Simulation summary

1T-PdSe₂; BLYP; theoretical bandgap: 0.0 eV [lab value: PdSe2 (layered pentagonal, Pbca): band gap = 0.5 eV (optical transmission and reflection)]
intermetallic MnFeRu₂ in #123; r2SCAN; ruthenium electric field gradient (Vzz): 1.02 ×10²¹ V/m²; electric field gradient asymmetry η at the ruthenium nucleus: 0.05; magnitude of e²qQ/h at the Ru site: 11.4 MHz; Ru NQR frequency ν_NQR (highest line): 3.42 MHz
fischesserite Ag₃AuSe₂, antisite Au on the Ag sublattice (AuAg), under the most favorable growth conditions for the defect; r²SCAN with HSE06 band edges; defect formation energy ΔHD,q (q = 0, EF = EV): 0.51 eV
Nb2BeGe in P21/m; r2SCAN; unscreened Drude plasma energy: 3.56 eV; minimum unscreened plasma energy over polarizations: 3.12 eV; lowest-energy plasmon: 19.85 eV; absorptance averaged over the solar spectrum in the opaque limit: 45 %; VLT (10 nm film): 24 %; energy width ΔE of the hyperbolic window: 0.00 eV
CdSnSbP in #9, Pt atom occupying a Cd lattice site (PtCd); r²SCAN+rVV10, against HSE06's band edges; acceptor charge transition level referenced to the VBM: 0.11 eV; deepest defect energy level (above the VBM or below the CBM, whichever is closer): 0.11 eV
lanthanum gold oxide (La₅Au₂O₂) in #69; r²SCAN+rVV10; magnetic moment: 0.1 μ_B/atom
MgCd2Se3 in Cmc21, (110) surface; r²SCAN+rVV10; surface energy per unit area: 0.5 J m-2
B3 BeTe; PBEsol, with HSE06's band energies; τm (holes): 160 fs; hole mobility along the highest-mobility axis (full matrix elements): 780 cm² V⁻¹ s⁻¹; abs(S) at nh = 10¹⁸ cm⁻³ (same model): 370 μV K⁻¹; HSE06 valence-band density-of-states mass: 0.60 mₑ; weighted electron mobility μ(m*_DOS/me)^(3/2): 530 cm² V⁻¹ s⁻¹; p-type weighted mobility μp(md*/m0)^(3/2): 360 cm² V⁻¹ s⁻¹
(110)-oriented ordered Mg₀.₂₅Zn₀.₇₅Se surface in #121, terminated by Zn₂Se₂ over MgZnSe₂, from the bulk band edges; r2SCAN; E_vac − E_VBM: 6.2 eV
intermetallic BaIrIn₃ in #221; r2SCAN; total DOS at the Fermi energy calculated with SOC: 0.33 per eV per atom
InGa2AlN2As2 in Pm, at 2 GPa; PBEsol; lowest optical-branch frequency at the BZ center (negative for an imaginary mode): 44.98 cm⁻¹
barium cobalt arsenide (BaCo₅As₃) in #63; r²SCAN+DMFT at 600 K with a fixed double counting, paramagnetic; PM-state E_gap (DMFT): 0.0 eV; largest instantaneous local magnetic moment along one axis from DMFT: 1.48 μ_B; maximum single-axis long-lived local moment of the paramagnetic phase from DMFT: 0.42 μ_B